DFT results

compound; space group; system; method; remark; result; measured
Zn₄Ag₃Cu₂; C2/m, no. 12; -; r²SCAN; -; "interband ε2 at 3 eV 11; interband ε2 at 5 eV 3.9"; -
beta-FeSe; P4/nmm, no. 129; -; r2SCAN+rVV10; -; "lattice parameter a 3.910 Å; c lattice constant 5.496 Å"; a = 3.774, c = 5.524 Å (X-ray diffraction)
CaBaSi₂; Pmc2₁, no. 26; -; r²SCAN; -; "intraband plasma frequency 1.73 eV; RMS Fermi velocity 2.85 ×10⁵ m/s; electrical resistivity times electron MFP 59.5 ×10⁻¹⁶ Ω m²; minimum plasma energy ħω_p 1.16 eV; highest plasma frequency ωp in any direction 2.26 eV; product of bulk resistivity and mean free path (ρ0λ) along the optimal axis 42.1 ×10⁻¹⁶ Ω m²"; -
AlZnV₆; Amm2, no. 38; -; r²SCAN; metallic, and in good metals electrons carry most of the heat; "electronic contribution to the thermal conductivity at room temperature (Wiedemann–Franz law) 7.2 W/m·K; bulk-to-shear modulus ratio 2.11; longitudinal wave speed cL 6.14 km/s; transverse sound velocity 3.31 km/s; Debye-averaged speed of sound 3.69 km/s; Debye temp. 456 K; theoretical minimum κL 1.2 W/m·K"; -
CS₂; P4₂/mnm, no. 136; +1.5% biaxial strain in the (001) plane; DFT-LDA; doubtful; direction-averaged hole mass mh (harmonic mean) 1.086 m₀; -
Au₄SrGe₃; P4/mmm, no. 123; -; r²SCAN; -; "mean Sr Bader volume 18.4 Å^3; mean Au Bader volume 23.6 Å^3; mean Ge Bader volume 17.7 Å^3"; -
Al₃Ru₄Nb; Pmmm, no. 47; -; WC; -; electronic density of states near the Fermi level (within about 0.2 eV) 0.582 states/eV per atom; -
CoTaB; P2₁/m, no. 11; -; r²SCAN; -; "per-atom electron population of the occupied Ta(5d) states 3.9; occupied Ta 5d band centre relative to EF -3.30 eV; per-atom electron population of the occupied Co(3d) states 7.8; occupied Co 3d band centre relative to EF -2.37 eV; per-atom electron population of the occupied B(2p) states 2.7; occupied B 2p band centre relative to EF -3.90 eV"; -
MgPd(100)/BaMoO₄(001); -; -; r2SCAN+rVV10; this method failed a lab check: work of separation; interface separation energy 0.76 J/m^2; -
V₃Si(110)/AlAs(110); -; -; r2SCAN+rVV10; this method failed a lab check: work of separation; interface separation energy 3.17 J/m^2; -
TiHfSb; P4/nmm, no. 129; -; GGA-PBEsol; -; "minimum optical phonon frequency ω_min at the Γ point (imaginary modes negative) 54.32 cm⁻¹; basal-plane ρe-ph at room temperature 17.13 μΩ·cm; phonon resistivity ρph parallel to c at room temperature 56.16 μΩ·cm; λep 0.258; 300 K electron mean free path 8.224 nm"; -
TaGdO₄; P2/c, no. 13; Mo substitutional on Ta (Mo_Ta), 12.5% Mo; OFR2; -; "M_tot per cell 57 μ_B; largest local magnetic moment (spin contribution) 6.654 μ_B"; -
PtCo₂Si₂(100) slab; P4/mbm, no. 127; 6.6 Å film; DFT-LDA; -; WF 5.01 eV; -
Zn₁₁Ce; I4₁/amd, no. 141; -; r²SCAN; -; "unscreened Drude plasma frequency ħω_p 3.32 eV; lowest principal unscreened plasma frequency 3.14 eV; lowest bulk plasmon energy 12.41 eV; Q_LSP (−ε′/ε″) at 633 nm 0.22; αs (opaque sample) 34 %; T_vis of a 10 nm film 12 %"; -
AlRhHf; Pnma, no. 62; -; r²SCAN; -; "400–700 nm absorption cross section per volume of a sphere in water in the small-particle limit 14 μm²/μm³; 700–1350 nm absorption cross section per volume of a sphere in water in the small-particle limit 4.1 μm²/μm³"; -
Rb2PbCl6; P-3m1; on the lattice of Cs2PbCl6; PET-OMat-S (machine-learned potential); -; minimum optical phonon frequency ω_min at the Γ point (imaginary modes negative) -30.79 cm⁻¹; -